Compound	Symmetry	System	expt.	Functional	Remark	Result
chromium cobalt silicide CrCoSi	Pnma	-	-	r2SCAN shifted to the HSE06 gap	-	refractive index at 589 nm (along a) 4.53; refractive index at 589 nm (along b) 5.76; refractive index at 589 nm (along c) 5.29
scandium titanium platinum nitride ScTi2PtN	I4/mcm	-	-	r2SCAN	-	states at Fermi level with spin-orbit coupling 0.29 per eV per atom; cohesive energy with spin-orbit coupling 6.09 eV/atom
BaGeF6(10-10) grown on SrO2(001)	-	-	-	r2SCAN+rVV10	-	work of separation 0.34 J/m²; shortest distance across 2.54 Å; interface dipole 0.49 eV
Ti2S3Te	P3m1	-	-	rVV10	-	elastic constant C33 44.21 GPa; elastic constant C44 4.81 GPa; Poisson's ratio (Hill average) 0.308
Pd4Ca2GeP3	P-4m2	-	-	r2SCAN	-	density 6.37 g/cm³
lanthanum palladium silicide LaPd2Si	Pnma	-	-	r2SCAN	-	unscreened plasma energy of free electrons 2.34 eV; least unscreened plasma energy over polarisations 1.65 eV; lowest plasmon 13.26 eV; sunlight absorbed by an opaque piece 47 %; daylight through a 10 nm film 27 %; width of hyperbolic range 0.00 eV
scheelite-type VScO4	-	-0.75% isotropic strain within the (001) plane	-	PBEsol	-	static dielectric constant 22
Sr2LaCu3O7	Pmmm	-	-	r2SCAN	-	formation energy -2.0 eV/atom
orthorhombic Ba2SiO4	Pnma	Al-on-Si substitution	-	r2SCAN with HSE06 band edges	further charges may be stable	unpaired electrons (charge 0) 1; unpaired electrons (charge -1) 0.00
NiSbAsO6	P-31c	-	-	r2SCAN+U	-	field gradient Vzz (Ni) -0.46 ×10²¹ V/m²; field gradient's asymmetry (Ni) 0.00; quadrupole coupling size (Ni) 1.79 MHz; highest NQR line (Ni) 0.897 MHz; field gradient Vzz (Sb) 7.26 ×10²¹ V/m²; field gradient's asymmetry (Sb) 0.00
C20H18N4NiO6	P-1	-	-	r2SCAN+rVV10	-	electrons per atom (filled shells, C 2p) 2.7; band centre from the valence band top (filled shells, C 2p) -4.99 eV; electrons per atom (filled shells, O 2p) 4.8; band centre from the valence band top (filled shells, O 2p) -3.95 eV
ScHfN	P3m1	(10-11) surface	-	PBEsol	-	surface energy 1.6 J/m2
rock-salt CrN	Fm-3m	-	volume 8.92 Å³/atom (diffraction)	vdW-DF2	-	volume 9 Å³/atom
Co2MnAl(111) grown on Ru(0001)	-	-	-	r2SCAN+rVV10	-	work of separation 4.65 J/m²; shortest distance across 2.43 Å; contact potential -0.840 eV
MnSiON	Pca2_1	-	-	r2SCAN	has imaginary modes; may be too low, without LO-TO splitting	highest phonon frequency 890 cm-1
BaAs2O6	P-31m	-	-	r2SCAN	-	rms displacement along one axis at 298 K (Ba) 0.088 Å; rms displacement along one axis at 298 K (As) 0.062 Å; rms displacement along one axis at 298 K (O) 0.080 Å